InSb (F-43m, Z = 4, diffraction) by measurement -> cell volume 272.9 Å³
Ca2RuO4 (Pbca, Z = 4, 180 K, neutron powder diffraction) by measurement -> cell volume 355.4 Å³
RuTe2 (Pnnm, Z = 2) by measurement -> cell volume 136 Å³
La2TeO2 (I4/mmm, Z = 2, diffraction) by measurement -> cell volume 221.3 Å³
Yb5Al17Fe4Si6 (P4/mmm, Z = 1, 296 K, diffraction) by measurement -> cell volume 528.1 Å³
CrPb2O5 (C2/m, 32 atoms per cell, diffraction) by measurement -> cell volume 513 Å³
PbCrO3 (cubic perovskite, Pm-3m, 5 atoms per cell, x-ray powder diffraction) by measurement -> cell volume 64 Å³
VS (NiAs type, P63/mmc, 4 atoms per cell, composition may deviate from nominal) by measurement -> cell volume 56.8 Å³
LiYbO2 (tetragonal, I41/amd, Z = 4, powder) by measurement -> cell volume 194.6 Å³
NaAgO (I-4m2, Z = 8, diffraction) by measurement -> cell volume 416.8 Å³
HfSiO4 (zircon-type tetragonal, I41/amd, Z = 4, ceramic, 300 K, X-ray diffraction) by measurement -> cell volume 257.9 Å³
K3CrO8 (tetragonal, I-42m, 24 atoms per cell) by measurement -> cell volume 343.1 Å³